DFT results

Compound	Space group	Theory	Bulk modulus K [GPa]	expt.
NbVO4	P21/c, no. 14	r2SCAN+U	219	-
AlInSSe2	Cc	PBEsol	27	-
SrRh2Zn2B	P4/mmm	r²SCAN	110	-
Ba6RhAu	C2/m, no. 12	r2SCAN+rVV10	12	-
CrSnSe4	C2/m, no. 12	r2SCAN+rVV10	41	-
BeCdSn2As4	I-42m, no. 121	r2SCAN+rVV10	65	-
La2In2Zn2TeSe5	Pm	MACE-MPA-0 (machine-learned potential)	19	-
Pt5Al3	Pbam	r²SCAN	221	-
MgGa6Al3	P21/m	r²SCAN	63	-
ScTiN2	P4/mmm, no. 123	r²SCAN	251	-
manganosite (manganese monoxide)	-	r²SCAN	165	bulk modulus 154 GPa (polycrystal, 298 K)
C18H14Cl4N2O6	P-1, no. 2	r2SCAN+rVV10	20	-
Rb3SeF7	P4/mbm, no. 127	r²SCAN	28	-
cubic double perovskite barium magnesium tungstate	-	r²SCAN	135	bulk modulus 137 GPa (powder, high-pressure equation of state)
Ba3Ru2O9	C2/c, no. 15	r2SCAN+U	73	-
Sr2Pt2Au	Immm	r²SCAN	83	-